Calculated properties

| Compound | Symmetry | System | Method | Remark | Result | observed |
|---|---|---|---|---|---|---|
| Y₇Te (yttrium telluride) | Cmcm | - | r2SCAN | - | g(EF) 0.72 per eV per atom | - |
| Sr₂NiGe (strontium nickel germanide) | R3m | - | r2SCAN+rVV10 | - | g(EF) 0.83 per eV per atom | - |
| ordered Be₂Zr₀.₅Ti₀.₅ | Immm | +0.5% equibiaxial strain in (001) | r2SCAN | - | calculated band gap 0.00 eV | - |
| triclinic TlSbS₂ | - | - | r2SCAN | - | high-frequency dielectric constant ε∞ (r2SCAN) 8.39 | electronic permittivity = 10.732 (300 K, refractive index dispersion) |
| Ca6Ge2O | P21/c | - | r2SCAN | - | 11 component of the elastic stiffness tensor in Voigt notation 82.3 GPa; 12 component of the elastic stiffness tensor in Voigt notation 21.0 GPa; 13 component of the elastic stiffness tensor in Voigt notation 25.7 GPa; 22 component of the elastic stiffness tensor in Voigt notation 48.2 GPa; 23 component of the elastic stiffness tensor in Voigt notation 14.4 GPa; 33 component of the elastic stiffness tensor in Voigt notation 84.1 GPa | - |
| ordered In₁.₂Ga₀.₈Te₅ | I4̄ | - | HSE06 | - | calculated band gap 1.53 eV | - |
| Ca₂AlSi₂ (calcium aluminum silicide) | P4/mbm | - | r2SCAN | - | reflectance at 450 nm 49 %; reflectance at 550 nm 49 %; reflectance at 633 nm 40 %; reflectance at 650 nm 41 % | - |
| Cu₃PSe₄ | I4̄2m | - | PBE0 | - | average volume per atom 20.7 Å^3/atom | Cu3PSe4 (Pmn21): volume = 20.45 Å³/atom (diffraction) |
| Li4Ba3Sb4 | Immm | - | r2SCAN+rVV10 | - | average volume per atom 28.6 Å^3/atom | - |
| Ni₂ZnP₂ (nickel zinc phosphide) | C2/m | - | r2SCAN | - | Drude plasma energy ħΩ_p 4.97 eV; root-mean-square Fermi velocity 5.44 ×10⁵ m/s; electrical resistivity times electron MFP 11.5 ×10⁻¹⁶ Ω m²; minimum plasma energy ħω_p 4.13 eV; largest principal value of ωp 5.39 eV; product of resistivity and electron mean free path along the most favourable axis 9.56 ×10⁻¹⁶ Ω m² | - |
| Au3P11 | Cm | - | r2SCAN with spin–orbit coupling | - | r2SCAN gap with SOC 0.66 eV | - |
| In₂AlPSb₂ | Cm | at a pressure of 2 GPa | PBEsol | - | average volume per atom 28.3 Å^3/atom | - |
| Ni3Pd4Cu2 | C2/m | - | r2SCAN | - | PDOS(EF) of nickel 3d orbitals per eV per atom of Ni 1.22; PDOS(EF) of palladium 4d orbitals per eV per atom of Pd 0.44; PDOS(EF) of copper 3d orbitals per eV per atom of Cu 0.19 | - |
| cubic Tl₂SiF₆ | Fm3̄m | - | HSE06 | - | average volume per atom 17.8 Å^3/atom | - |
| MgCdZn₅S₇ (magnesium cadmium zinc sulfide) | R3m | - | r2SCAN+D3(BJ) | - | effective mass of electrons 0.22 m₀ | - |
| interface between amorphous SiₓGe₁₋ₓO₂ (x = 0.7) and GaN | - | - | r2SCAN with hybrid band edges | a learned potential made the glass | Ev(GaN) - Ev(Si₀.₇Ge₀.₃O₂) 2.78 eV | - |